DFT results

With DFT (r2SCAN), we obtain for SnGeSi (P3m1) (-2% biaxial strain in the (0001) plane) a mean atomic volume of 24.9 Å³/atom.
With PET-MAD-S 1.6+D3(BJ) (machine-learned potential), we obtain for Rb2PdF3Br (Amm2) a mean atomic volume of 21.7 Å³/atom.
When RbScO2 (P63/mmc) at ambient pressure is measured, the volume is 14.63 Å³/atom (diffraction). Calculations on RbScO2 (P6_3/mmc) (P = 3 GPa) with DFT (r2SCAN) yield a mean atomic volume of 14.2 Å³/atom.
Calculations on Y4Si3 (I-43d) with DFT (r2SCAN) yield a mean atomic volume of 24.3 Å³/atom.
With vdW-DF3-opt1, we obtain for WGeSi (P-62m) a mean atomic volume of 15.3 Å³/atom.
Calculations on Sc2Ru3Co (R-3m) with MACE-MPA-0 (machine-learned potential) yield a mean atomic volume of 15.9 Å³/atom.
Calculations on HfMo2C3 (P-3m1) with DFT (PBEsol) yield a mean atomic volume of 10.7 Å³/atom.
Calculations on TiGa2 (Cmmm) with CHGNet 0.3.0 (machine-learned potential) yield a mean atomic volume of 15.9 Å³/atom.
Calculations on GaTaCl6 (R-3) with r2SCAN+rVV10 yield a mean atomic volume of 26.4 Å³/atom.
With Stillinger-Weber (force field), we obtain for Zn3HgS4 (Pmm2) a mean atomic volume of 21.1 Å³/atom.
Calculations on C9H14F6N2O4 (P21) with SevenNet-0+D3(BJ) (machine-learned potential) yield a mean atomic volume of 9.1 Å³/atom.
With PET-MAD-S 1.6 (machine-learned potential), we obtain for TaPb2 (P6_222) a mean atomic volume of 23.1 Å³/atom.
Measurements on MoIr3 (P63/mmc) find a volume of 14.29 Å³/atom (diffraction). With MS-B86bl, we obtain for MoIr3 (Pm-3m) a mean atomic volume of 14.2 Å³/atom.
Calculations on MgGeSbAs (I212121) with hybrid DFT (HSE06) yield a mean atomic volume of 27.8 Å³/atom.
Calculations on Fr6Se2IBr (P-6m2) with DFT (r2SCAN) yield a mean atomic volume of 59.4 Å³/atom.
Calculations on CrTiTe4 (C2/m) with DFT (r2SCAN) yield a mean atomic volume of 27.9 Å³/atom.
With LAK, we obtain for CaRhO6Br (P312) a mean atomic volume of 12.5 Å³/atom.
Calculations on Mn2Fe2Ni (I4mm) (-0.5% uniaxial strain along [001]) with DFT (r2SCAN) yield a mean atomic volume of 13.0 Å³/atom.
Calculations on Sc3Al2N5 (R-3m) with hybrid DFT (HSE06) yield a mean atomic volume of 10.1 Å³/atom.
With DFT (PBEsol), we obtain for Sr2Ir2AlSi (P4mm) a mean atomic volume of 22.9 Å³/atom.
Experiment gives Be2SiO4 (R-3) a volume of 8.75 Å³/atom (298 K, diffraction). Calculations on Be2SiO4 (I-42d) with DFT (r2SCAN) yield a mean atomic volume of 8.1 Å³/atom.
Calculations on InGaAlSb3 (Cmc21) with PET-MAD-S 1.6 (machine-learned potential) yield a mean atomic volume of 31.1 Å³/atom.
Calculations on a random alloy of Zn0.364Cd0.636S (F-43m) with DFT (r2SCAN) yield a mean atomic volume of 23.1 Å³/atom.
In experiments on unstrained CdS (P63mc), the volume is 25.12 Å³/atom (diffraction). With r2SCAN+D3(BJ), we obtain for wurtzite CdS (+1% uniaxial strain parallel to [0001]) a mean atomic volume of 25.1 Å³/atom.